First-principles data

With PBE+D3(BJ), we obtain for a 2D slab of HfSTe [P3m1] (3 layers) an energy of cleavage of 0.45 J/m². Calculations on AuCd [P6$_{3}$/mmc] (on the lattice of AuSn) with DFT-PBEsol yield a density of states within about 0.2 eV of the Fermi energy of 0.268 states/eV per atom, a Fermi-surface average of v$_{F}$ of 11.12 10⁵ m/s, a directionally averaged bare plasma frequency of 6.933 eV, a free-carrier plasma energy in the ab plane of 7.072 eV, a Drude plasma frequency for light polarized along c of 6.647 eV and a directionally averaged resistivity–mean free path product of 12.71 10⁻¹⁶ Ω m². With DFT (r2SCAN), we obtain for Na$_{5}$TlS$_{4}$ [I$\bar{4}$2d] a density of 2.77 g/cm³, an energy relative to competing phases of 162 meV atom⁻¹ and an E$_{coh}$ per atom of 2.84 eV atom⁻¹. Calculations on RaHgS$_{2}$ [Cmc2$_{1}$] with vdW-DF-cx yield a density of 6.80 g/cm³. Calculations on CoSn [Pm$\bar{3}$m] with DFT (r2SCAN) (remark: doubtful) yield a Fermi-surface average of v$_{F}$ of 6.486 10⁵ m/s. Calculations on Ag2GaSe2I [Cc] with r2SCAN+rVV10 yield an energy relative to competing phases of 59 meV atom⁻¹. With DFT (r2SCAN), we obtain for CaAlSi [P$\bar{6}$m2] a density of 2.36 g/cm³, an energy relative to competing phases of 5 meV atom⁻¹, an E$_{coh}$ per atom of 3.89 eV atom⁻¹ and a density of states at the Fermi energy of 0.36 per eV per atom. Calculations on Mn$_{2}$FeSn [P2$_{1}$/m] with DFT-PBE yield a largest local moment of 2.88 Bohr magnetons, a μ$_{0M}$ of 0.26 T, an absolute spin polarisation at the Fermi level of 15 % and an energy change from FM to the most stable non-FM ordering of -13 meV per magnetic atom. In the lab, Mn2FeSn (alloy, P63/mmc) shows a saturation moment per atom of 1.045 μB (5 K, neutron powder diffraction). With DFT (r2SCAN), we obtain for LiCa2RhN2 [Pmmm] a magnetic moment of 0.00 μ_B/atom. Calculations on Ni$_{3}$F$_{8}$ [P2] with r2SCAN+U yield a density of 4.33 g/cm³ and an energy relative to competing phases of 45 meV atom⁻¹. With rev-vdW-DF2, we obtain for Ti2BBr2 [R-3m] a density of 4.92 g/cm³, an energy relative to competing phases of 39 meV atom⁻¹ and a density of states at the Fermi energy of 0.33 per eV per atom. Calculations on Ba$_{4}$Mo$_{13}$O$_{14}$N$_{7}$ [P4/mmm] with DFT (r2SCAN) yield a magnetic moment of 0.01 μ_B/atom. With DFT (LDA), we obtain for gold [Fm$\bar{3}$m] a cell volume per atom of 16.7 Å3/atom. In the lab, Au (Fm-3m) shows a volume of 16.96 Å³/atom (diffraction). With DFT (r2SCAN), we obtain for Zn4P2Se [I-4m2] a CBM effective mass of 0.17 mₑ. With DFT (r2SCAN), we obtain for hafnium diphosphide [P6/mmm] a density of 8.372 g/cm³, a mean nearest-neighbour distance of 2.531 Å, an a of 4.083 Å, a cell length c of 3.303 Å and an average distance from the P site to its 3 nearest neighbors of 2.357 Å. When HfP2 (Pnma) is measured, the density is 8.165 g/cm³ (X-ray). Calculations on defect chalcopyrite cadmium indium selenide with PET-OMAD-S (machine-learned potential) yield a C$_{44}$ of 23.18 GPa, a max. Γ phonon freq. (computed cell) of 213.8 cm⁻¹, a Hill-averaged Poisson ratio of 0.262, an aggregate compressional wave velocity V$_{P}$ of 3.002 km/s, an aggregate shear-wave velocity V$_{S}$ of 1.704 km/s and a Θ$_{D}$ (elastic) of 185.3 K.